r2SCAN+rVV10 run on Zn0.629Ge0.371Te (space group F-43m, no. 216), randomly substituted solid solution (remark: The cell didn't keep the structure that is given, since its atoms moved up to 1.1 Å from their sites and it was strained by 12%, so its values are those of a distorted form) finished: mixing energy = -19.9 meV/atom, interaction parameter = -0.170 eV per shared site, density = 5.57 g/cm³, volume above Vegard's law = -4.0 %
r2SCAN+rVV10 run on Na2GeBrCl3 (space group Cm) finished: formation energy = -1.53 eV per atom
r2SCAN meta-GGA run on Ni3Cu2P8 (space group P-1) finished: volume = 16.3 Å³ per atom
r2SCAN meta-GGA run on Ni7Pt5 (space group P1, no. 1) finished: magnetic moment = 0.64 μB per atom
r2SCAN meta-GGA run on MnRuPtZn (space group F-43m, no. 216) finished: log moment slope with log volume = 0.74, hydrostatic bulk modulus = 198 GPa
r2SCAN meta-GGA run on Zr2TiNi3PdAs4 (space group Pm, no. 6) finished: states at the Fermi level = 0.18 per eV per atom
r2SCAN meta-GGA run on Na5LiTePo2 (space group Imm2, no. 44) finished: density = 3.812 g/cm³, mean distance to the nearest neighbour = 3.086 Å, lattice constant a = 5.164 Å, lattice constant b = 15.43 Å, lattice constant c = 7.295 Å, mean distance from Na to its 4 nearest neighbours = 3.176 Å
r2SCAN+U run on Ni0.125Zn0.875TiO3 (space group R-3, no. 148), randomly substituted solid solution finished: density = 5.17 g/cm³, volume above Vegard's law = 0.0 %
r2SCAN meta-GGA run on Sr2Mn2O5 (space group Pbam, no. 55) finished: largest atomic moment = 3.06 μB, magnetisation = 0.00 T, lead of parallel spins over the best other order = -82 meV per magnetic atom; vs experiment: ordered moment 3.44 μB (for Mn, at 20 K, by neutron diffraction, on a powder)
r2SCAN meta-GGA run on Au2ZnSb (space group R-3m, no. 166) finished: interband ε2 (0.5 eV) = 65, interband ε2 (0.75 eV) = 53, interband ε2 (1 eV) = 48, interband ε2 (1.25 eV) = 40, interband ε2 (1.5 eV) = 30, interband ε2 (2 eV) = 20
r2SCAN meta-GGA run on film of zinc on germanium (111) finished: interface energy = 0.58 J/m²
r2SCAN with HSE06 band edges run on BaPdTeO6 (space group P312, no. 149), native O interstitial (O_i) finished: emission width at 300 K (electron capture at charge +1) = 0.61 eV
r2SCAN meta-GGA run on Sc3TiN4 (space group Cmmm, no. 65) finished: mean Bader charge (Sc) = 1.83 e, mean Bader charge (Ti) = 1.95 e, mean Bader charge (N) = -1.86 e
GFN1-xTB (tight binding) run on AuRh7 (space group Fm-3m) (remark: without LO-TO splitting) finished: highest zone-center phonon = 209 cm⁻¹
HSEsol run on Ni7SnAl4 (space group P-3m1, no. 164) finished: volume = 11.9 Å³ per atom
r2SCAN + spin-orbit coupling run on NaAsF6 (sodium hexafluoroarsenate) (space group Fm-3m, no. 225) finished: valence split off energy = 0.034 eV, valence spin splitting = 0.00 meV, valence spin splitting coefficient α = 0.00 eV Å, conduction spin splitting = 0.00 meV, conduction spin splitting coefficient α = 0.00 eV Å